Calculated properties

r2SCAN and r2SCAN+rVV10 predicts that the thallium mercury tin selenide Tl₂HgSnSe₄ (I-42m) has a no of 2.964 and a refractive index for polarisation parallel to the c-axis of 3.197. r2SCAN meta-GGA gives B2 Ca2 O5 (P2₁2₁2₁) a refractive index for light polarized along the a axis of 1.623, a refractive index for light polarized along the b axis of 1.679 and a refractive index for polarisation parallel to the c-axis of 1.689. Measurements on KNbO3 (Amm2) find a refractive index of 2.17 (single crystal, along c, n3). Measurements on KNbO3 (perovskite, Amm2) find a refractive index of 2.33 (single crystal, at 514 nm, in the basal plane, 298 K). r2SCAN meta-GGA gives tetragonal KNbO₃ a no of 2.324 and a refractive index for polarisation parallel to the c-axis of 2.103. r2SCAN meta-GGA gives Bi14 O36 Se5 (C2) a refractive index with the optical electric field at polar angle 3° from the z-axis and azimuthal angle 180° from the x-axis of 2.157, a refractive index for light polarized along the b axis of 2.218 and a refractive index with the optical electric field at polar angle 87° from the z-axis and azimuthal angle 0° from the x-axis of 2.246. r2SCAN and r2SCAN+rVV10 predicts that C₆H₄Cu₂N₂S₂ (Ama2) has a refractive index for light polarized along the a axis of 1.887, a refractive index for light polarized along the b axis of 1.932 and a refractive index for polarisation parallel to the c-axis of 2.440. r2SCAN meta-GGA predicts that Tl3AsO4 (P63) has a no of 2.046 and a refractive index for polarisation parallel to the c-axis of 2.093. Experiment gives PbZr0.2Ti0.8O3 (alloy, P4mm) a refractive index of 2.607 (film, at 633 nm, prism coupling). r2SCAN meta-GGA predicts that the lead zirconium titanium oxide Pb₅ZrTi₄O₁₅ (Cmm2) has a refractive index for light polarized along the a axis of 2.457, a refractive index for light polarized along the b axis of 2.456 and a refractive index for polarisation parallel to the c-axis of 2.386. r2SCAN meta-GGA gives CaZnOS (P63mc) a no of 2.154 and a refractive index for polarisation parallel to the c-axis of 2.009. r2SCAN meta-GGA gives Ag2 Ba1 F2 Sr1 Te2 (P4mm) a no of 2.480 and a refractive index for polarisation parallel to the c-axis of 2.182. r2SCAN meta-GGA predicts that the sodium gallium chloride NaGaCl₄ (P2₁2₁2₁) has a refractive index for light polarized along the a axis of 1.646, a refractive index for light polarized along the b axis of 1.640 and a refractive index for polarisation parallel to the c-axis of 1.635. r2SCAN meta-GGA predicts that Cd1 Cu2 S3 Si1 Te1 (Cm) has a refractive index for light polarized along the b axis of 2.733, a refractive index with the optical electric field at polar angle 42° from the z-axis and azimuthal angle 180° from the x-axis of 2.771 and a refractive index with the optical electric field at polar angle 48° from the z-axis and azimuthal angle 0° from the x-axis of 2.841. r2SCAN meta-GGA gives the strontium magnesium bismuth antimonide SrMg₂BiSb (P3m1) a no of 3.048 and a refractive index for polarisation parallel to the c-axis of 3.047. r2SCAN meta-GGA gives ramanite-(Rb) (RbB₅O₆(OH)₄·2H₂O) a refractive index for light polarized along the a axis of 1.503, a refractive index for light polarized along the b axis of 1.446 and a refractive index for polarisation parallel to the c-axis of 1.444. r2SCAN meta-GGA gives the strontium bismuth oxide Sr₆Bi₂O₁₁ (P1) a refractive index with the optical electric field at polar angle 89° from the z-axis and azimuthal angle 161° from the x-axis of 1.942, a refractive index with the optical electric field at polar angle 60° from the z-axis and azimuthal angle 71° from the x-axis of 1.957 and a refractive index with the optical electric field at polar angle 30° from the z-axis and azimuthal angle −107° from the x-axis of 1.986. r2SCAN meta-GGA gives the bismuth scandium selenide BiScSe₃ (R3m) a no of 3.418 and a refractive index for polarisation parallel to the c-axis of 2.854. r2SCAN and r2SCAN+rVV10 predicts that In2 S5 Te1 (P1) has a refractive index with the optical electric field at polar angle 70° from the z-axis and azimuthal angle 43° from the x-axis of 2.205, a refractive index with the optical electric field at polar angle 74° from the z-axis and azimuthal angle 139° from the x-axis of 2.566 and a refractive index with the optical electric field at polar angle 26° from the z-axis and azimuthal angle −95° from the x-axis of 2.714. In the lab, Ag2SO4 (Fddd) shows a refractive index of 1.758. r2SCAN meta-GGA gives Ag2SO4 (I-42m) a no of 1.761 and a refractive index for polarisation parallel to the c-axis of 1.779. As measured, O2 Si1 (Cc) has a refractive index of 1.47 (tridymite, at 589 nm, average over directions). r2SCAN meta-GGA predicts that O2 Si1 (Cc) has a refractive index with the optical electric field at polar angle 66° from the z-axis and azimuthal angle 0° from the x-axis of 1.462, a refractive index for light polarized along the b axis of 1.463 and a refractive index with the optical electric field at polar angle 24° from the z-axis and azimuthal angle 180° from the x-axis of 1.466. r2SCAN meta-GGA predicts that Ag2 Cu1 P1 S4 (I-4) has a no of 2.721 and a refractive index for polarisation parallel to the c-axis of 2.687. r2SCAN meta-GGA gives As3 O9 Y1 (Cc) a refractive index with the optical electric field at polar angle 22° from the z-axis and azimuthal angle 0° from the x-axis of 1.647, a refractive index for light polarized along the b axis of 1.665 and a refractive index with the optical electric field at polar angle 68° from the z-axis and azimuthal angle 180° from the x-axis of 1.681. r2SCAN meta-GGA predicts that Zr₃Pd₄Bi₄ intermetallic (I-42m) has a no of 4.579 and a refractive index for polarisation parallel to the c-axis of 4.498. r2SCAN meta-GGA gives Ge1 O6 Sc1 Ta1 (P4₂nm) a no of 2.109 and a refractive index for polarisation parallel to the c-axis of 2.219. r2SCAN meta-GGA gives Zn4Se3S (R3m) a no of 2.484 and a refractive index for polarisation parallel to the c-axis of 2.480. r2SCAN and r2SCAN+U gives Mg2Mo3O8 (P63mc) a no of 2.986 and a refractive index for polarisation parallel to the c-axis of 1.885. Measurements on ZnCl2 (phase not stated) find a refractive index of 1.713 (single crystal, at 589.3 nm, along c, birefringent uniaxial form). Measurements on ZnCl2 (α, I-42d) find a refractive index of 1.687 (at 589 nm, in the basal plane). r2SCAN meta-GGA gives the zinc chloride ZnCl₂ (Pna2₁) a refractive index for light polarized along the a axis of 1.732, a refractive index for light polarized along the b axis of 1.714 and a refractive index for polarisation parallel to the c-axis of 1.735. r2SCAN meta-GGA predicts that the potassium sodium tin fluoride KNaSnF₆ (Pna2₁) has a refractive index for light polarized along the a axis of 1.376, a refractive index for light polarized along the b axis of 1.383 and a refractive index for polarisation parallel to the c-axis of 1.379.